First-principles data

Formula & Space group & System & Functional & Remark & Result & experimental value \\
\hline
CsBrF$_2$ & Pnnm, orthorhombic & at p = 8 GPa & DFT-r2SCAN & without LO-TO splitting & top zone-centre optical mode 456 cm^-1 & - \\
Y$_5$Bi$_3$ & P6$_3$/mcm, hexagonal & - & r2SCAN+rVV10 & - & total spin magnetic moment with spin-orbit coupling 1.33 μB per formula unit & - \\
HfTiFe$_4$ & F$\bar{4}$3m, cubic & - & DFT-r2SCAN & - & shear modulus 93.1 GPa; E-modulus 232 GPa; transverse contraction ratio 0.24; density 8.96 g/cm³; bulk modulus 151 GPa; elastic anisotropy index Aᵁ 0.15 & - \\
NiAuIn & Imma, orthorhombic & under uniaxial strain of +3% in the [010] direction & DFT-r2SCAN & - & wavenumber of the lowest-lying optical phonon at the Brillouin zone centre (negative if imaginary) 20.02 cm^-1 & - \\
ZrCu$_2$Zn & Fm$\bar{3}$m, cubic & - & DFT-r2SCAN & - & temperature coefficient of resistance (TCR) at 300 K 0.35 % per K; electrical resistivity at 77 K 3.9 μΩ cm; lowest 8 nm nanowire resistivity among the three axes at 300 K 34 μΩ cm; current-weighted carrier mean free path ℓ (300 K) 7.8 nm; Drude relaxation time at 300 K 12 fs; κ$_{el}$ at 300 K from the Wiedemann–Franz relation 36 W m⁻¹ K⁻¹ & - \\
TiNbN2 & P4/mmm & - & DFT-r2SCAN & - & shear modulus 175 GPa; E-modulus 442 GPa & - \\
YSbS$_3$ & P2$_1$/m, monoclinic & Sb$_{\mathrm{i}}$, under the most favorable growth conditions for the defect & r2SCAN+rVV10 with HSE06 band edges & further charges may be stable & E$_{form}$ (E$_F$ at midgap) 1.67 eV & - \\
TlVSbCl$_6$ & P312, trigonal & - & r2SCAN+U+rVV10 & - & m$_e$* in the ab plane 1.8 m_0; electron mass parallel to the c-axis 1.1 m_0 & - \\
C$_7$H$_9$ClN$_4$O$_2$ & P$\bar{1}$, triclinic & - & r2SCAN+rVV10 & - & incompressibility 14 GPa & - \\
Mn3Cu4Si & C2 & - & DFT-r2SCAN & - & density 7.37 g/cm³; cohesive energy per atom 3.75 eV atom⁻¹; electronic DOS g(E$_F$) 0.652 per eV per atom & - \\
BiGaO$_3$(010) (Pcca) grown on Si$_2$N$_2$O(110) (Cmc2$_1$), coincidence cell 2 & - & - & r2SCAN+rVV10 & - & ideal work of separation 1.98 J/m2; shortest interatomic distance across the interface 1.66 angstrom; interfacial dipole shift -2.52 eV & - \\
Y$_2$CrNiGe$_4$ & Amm2, orthorhombic & - & HISS & not the ground state; doubtful: it relaxed to a cell whose proportions differ from the given one's by over 8% & computed band gap 0.00 eV & - \\
Cd$_8$Ru$_3$Nb$_5$O$_{28}$ & C2, monoclinic & - & DFT-r2SCAN & - & atomic volume 12.4 Å³ per atom & - \\
WIr & P4/mmm, tetragonal & (110) facet, film thickness 5.8 Å & PET-OMat-S (machine-learned potential) & - & surface formation energy 3.32 J/m2 & - \\
Ag4Al5 & P-1 & - & DFT-r2SCAN & - & shear modulus 31.5 GPa; E-modulus 85.4 GPa; transverse contraction ratio 0.36; density 6.38 g/cm³; bulk modulus 99.0 GPa; elastic anisotropy index Aᵁ 0.59 & - \\
ZnGeTeO$_6$ & P$\bar{3}$1c, trigonal & - & DFT-r2SCAN & - & m$_e$* in the ab plane 0.28 m_0; electron mass parallel to the c-axis 0.34 m_0 & - \\
LaPd$_2$Ga & Pnma, orthorhombic & - & DFT-r2SCAN & - & elastic stiffness constant C$_{44}$ 31.6 GPa; elastic stiffness constant C$_{55}$ 41.8 GPa; elastic stiffness constant C$_{66}$ 28.5 GPa & - \\
NbMnRuIr & F$\bar{4}$3m, cubic & - & DFT-r2SCAN & - & mean Bader basin volume V$_{Bader}$ of Nb 12.2 Å^3; mean Bader basin volume V$_{Bader}$ of Mn 10.4 Å^3; mean Bader basin volume V$_{Bader}$ of Ru 17.2 Å^3; mean Bader basin volume V$_{Bader}$ of Ir 20.4 Å^3 & - \\
ZnCo$_3$F$_8$ & C222, orthorhombic & - & r2SCAN+U & - & electron band mass 7.40 m_0 & - \\
Cs3RbK2I6 & C2/m & - & r2SCAN+rVV10 & - & V$_{zz}$(Rb) 1.09 ×10²¹ V/m²; Rb quadrupolar asymmetry parameter η$_Q$ 0.36; modulus of the rubidium nuclear quadrupole coupling e²Qq/h 3.53 MHz; max. NQR freq. (Rb) 1.80 MHz; V$_{zz}$(K) 0.32 ×10²¹ V/m²; K quadrupolar asymmetry parameter η$_Q$ 0.06 & - \\
PbAu$_2$F$_8$ & I422, tetragonal & - & DFT-r2SCAN & - & m$_e$* in the ab plane 3.0 m_0; electron mass parallel to the c-axis 1.1 m_0 & - \\
CaCu8In3 & R3m & - & DFT-r2SCAN & - & volume-normalized absorption cross section of a small nanosphere in water (400–700 nm) 15 μm²/μm³; volume-normalized absorption cross section of a small nanosphere in water (700–1350 nm) 4.2 μm²/μm³ & - \\
beryllium aluminium oxide & Fd$\bar{3}$m, cubic & - & r2SCAN+rVV10 & - & enthalpy of formation -3.23 eV atom⁻¹ & BeAl2O4 (Pnma): formation enthalpy -2301 kJ/mol, or -3.407 eV/atom (298 K, Kubaschewski's thermochemical tables) \\
Rb2ThBr2Cl4 & I4/mmm & - & r2SCAN+rVV10 & - & atomic volume 33.3 Å³ per atom & - \\